Compound	Symmetry	Case	Method	Remark	Result	experiment
Pd2Au	I4/mmm	-	PET-OMat-S (machine-learned potential)	-	lowest optical phonon frequency at Γ (imaginary shown as negative) 89.17 cm⁻¹	-
Cs2SnCl5Br	I4mm	-	DFT (r2SCAN)	-	lowest optical phonon frequency at Γ (imaginary shown as negative) 44.06 cm⁻¹; relative permittivity ε_r (electronic contribution, averaged over directions) 2.802; static refractive index n(0) averaged over directions 1.674	-
SnSiO4	I41/a	-	DFT (r2SCAN)	-	lowest optical phonon frequency at Γ (imaginary shown as negative) 137.9 cm⁻¹; relative permittivity ε_r (electronic contribution, averaged over directions) 4.006; static refractive index n(0) averaged over directions 2.001; refractive index difference n_e − n_o 0.010	-
KCuC2	P42/mmc	-	DFT (LDA)	doubtful: it relaxed to a cell whose proportions differ from the given one's by over 8%	lowest optical phonon frequency at Γ (imaginary shown as negative) 20.67 cm⁻¹	-
magnesium telluride	R3m	-	DFT (PBEsol)	-	lowest optical phonon frequency at Γ (imaginary shown as negative) 33.17 cm⁻¹; lattice thermal conductivity at 300 K, averaged over x, y and z 7.744 W m⁻¹ K⁻¹; lattice thermal conductivity κ_⊥ (normal to c) at 300 K 7.765 W m⁻¹ K⁻¹; κ_L along the c axis at 300 K 7.703 W m⁻¹ K⁻¹; average lattice thermal conductivity of the isotopically pure crystal at 300 K 7.949 W m⁻¹ K⁻¹	-
SnSi3	Pmmn	-	DFT (PBEsol)	-	lowest optical phonon frequency at Γ (imaginary shown as negative) 67.76 cm⁻¹	-
GdCuO2	P63/mmc	at 3 GPa	rigid-ion Morse (force field)	doubtful: it relaxed to a cell whose proportions differ from the given one's by over 8%	lowest optical phonon frequency at Γ (imaginary shown as negative) -28.52 cm⁻¹	-
BaNa2SnS2Se2	C2	-	PET-OMAD-S (machine-learned potential)	-	lowest optical phonon frequency at Γ (imaginary shown as negative) 38.37 cm⁻¹	-
CaP2	P21/m	-	DFT (LDA)	-	lowest optical phonon frequency at Γ (imaginary shown as negative) 106.7 cm⁻¹	-
Ga2Al5As5Sb2	R3m	-	PET-OMat-S (machine-learned potential)	-	lowest optical phonon frequency at Γ (imaginary shown as negative) 32.78 cm⁻¹; lattice thermal conductivity at 300 K, averaged over x, y and z 20.17 W m⁻¹ K⁻¹; lattice thermal conductivity κ_⊥ (normal to c) at 300 K 24.77 W m⁻¹ K⁻¹; κ_L along the c axis at 300 K 10.99 W m⁻¹ K⁻¹; average lattice thermal conductivity of the isotopically pure crystal at 300 K 20.31 W m⁻¹ K⁻¹	-
Ni3AgN	Pm-3m	-	PET-OMat-S (machine-learned potential)	-	lowest optical phonon frequency at Γ (imaginary shown as negative) 132.1 cm⁻¹	-
ZrPd3	I4/mmm	-	PET-OMAD-S (machine-learned potential)	-	lowest optical phonon frequency at Γ (imaginary shown as negative) 133.5 cm⁻¹	-
CdHgZn5S7	R3m	-	MACE-MPA-0+D3(BJ) (machine-learned potential)	-	lowest optical phonon frequency at Γ (imaginary shown as negative) 22.26 cm⁻¹	-
CsRb2InI6	R3	-	PET-MAD-S 1.6+D3(BJ) (machine-learned potential)	-	lowest optical phonon frequency at Γ (imaginary shown as negative) 28.29 cm⁻¹	-
Sc3VO4Br4	Fmm2	3 GPa	HSE06+D3(BJ)	-	lowest optical phonon frequency at Γ (imaginary shown as negative) 54.62 cm⁻¹	-
Hf2RuCu	Fm-3m	-	PET-OMAD-S (machine-learned potential)	-	lowest optical phonon frequency at Γ (imaginary shown as negative) 98.15 cm⁻¹	-
γ-tellurium dioxide	-	-2.4% axial strain in the [100] direction	DFT (r2SCAN)	-	lowest optical phonon frequency at Γ (imaginary shown as negative) 57.85 cm⁻¹; relative permittivity ε_r (electronic contribution, averaged over directions) 4.663; static refractive index n(0) averaged over directions 2.159	unstrained TeO2 (alpha, tetragonal paratellurite, P41212): electronic permittivity = 5.38 (single crystal, along c, 300 K, FT-IR reflectance); unstrained TeO2 (paratellurite, P41212): refractive index = 2.41 (single crystal)
TaGeAs	I4mm	-	DFT (PBEsol)	-	lowest optical phonon frequency at Γ (imaginary shown as negative) 163.3 cm⁻¹	-
Ti4NbWAl6	C2/m	-	PET-OMat-S (machine-learned potential)	-	lowest optical phonon frequency at Γ (imaginary shown as negative) 102.2 cm⁻¹	-
cinnabar (HgS)	P3221	-	r²SCAN+D3(BJ)	-	lowest optical phonon frequency at Γ (imaginary shown as negative) 35.79 cm⁻¹; lattice thermal conductivity at 300 K, averaged over x, y and z 1.112 W m⁻¹ K⁻¹; lattice thermal conductivity κ_⊥ (normal to c) at 300 K 0.952 W m⁻¹ K⁻¹; κ_L along the c axis at 300 K 1.433 W m⁻¹ K⁻¹; average lattice thermal conductivity of the isotopically pure crystal at 300 K 1.117 W m⁻¹ K⁻¹	-
BaSr2NiO4	C2/c	5 GPa	DFT (r2SCAN)	-	lowest optical phonon frequency at Γ (imaginary shown as negative) -232.5 cm⁻¹	-
Zn7S6Se	R3m	-	DFT (r2SCAN)	-	lowest optical phonon frequency at Γ (imaginary shown as negative) 35.61 cm⁻¹; lattice thermal conductivity at 300 K, averaged over x, y and z 19.10 W m⁻¹ K⁻¹; lattice thermal conductivity κ_⊥ (normal to c) at 300 K 20.23 W m⁻¹ K⁻¹; average lattice thermal conductivity of the isotopically pure crystal at 300 K 20.15 W m⁻¹ K⁻¹	-
HfTiAu2	P4mm	at 7.5 GPa	PET-OMat-S (machine-learned potential)	-	lowest optical phonon frequency at Γ (imaginary shown as negative) 103.2 cm⁻¹	-
Cs4TlI4Cl	I4	-1.6% uniaxial strain along [100]	DFT (r2SCAN)	-	lowest optical phonon frequency at Γ (imaginary shown as negative) 22.29 cm⁻¹	-
Pb2FeO2F2	I4/mmm	-	hybrid DFT (HSE06)	-	lowest optical phonon frequency at Γ (imaginary shown as negative) -71.37 cm⁻¹	-
NbWS4	P2/m	-	r²SCAN+rVV10	-	lowest optical phonon frequency at Γ (imaginary shown as negative) 74.42 cm⁻¹	-
BaSr2O3	Immm	-	rigid-ion Morse (force field)	-	lowest optical phonon frequency at Γ (imaginary shown as negative) -95.19 cm⁻¹	-
CaFe2Si2	I4/mmm	+1% axial strain in the [100] direction	hybrid DFT (HSE06)	doubtful	lowest optical phonon frequency at Γ (imaginary shown as negative) 142.8 cm⁻¹	-
CaO2	C2/c	-	DFT (r2SCAN)	-	lowest optical phonon frequency at Γ (imaginary shown as negative) 172.0 cm⁻¹; lattice thermal conductivity at 300 K, averaged over x, y and z 14.45 W m⁻¹ K⁻¹; average lattice thermal conductivity of the isotopically pure crystal at 300 K 14.69 W m⁻¹ K⁻¹	-
VWO5	Amm2	in the RuWO5 lattice	MACE-MPA-0 (machine-learned potential)	-	lowest optical phonon frequency at Γ (imaginary shown as negative) -477.0 cm⁻¹	-
zinc silicate-III	Pnma	(010) in-plane biaxial strain of +0.5%	DFT (r2SCAN)	-	lowest optical phonon frequency at Γ (imaginary shown as negative) 68.26 cm⁻¹; relative permittivity ε_r (electronic contribution, averaged over directions) 2.992; static refractive index n(0) averaged over directions 1.730	unstrained Zn2SiO4 (willemite, R-3): refractive index = 1.691 (at 589 nm)
Al5P3As2	Imm2	-	DFT (r2SCAN)	-	lowest optical phonon frequency at Γ (imaginary shown as negative) 86.62 cm⁻¹; lattice thermal conductivity at 300 K, averaged over x, y and z 45.16 W m⁻¹ K⁻¹; average lattice thermal conductivity of the isotopically pure crystal at 300 K 45.16 W m⁻¹ K⁻¹	-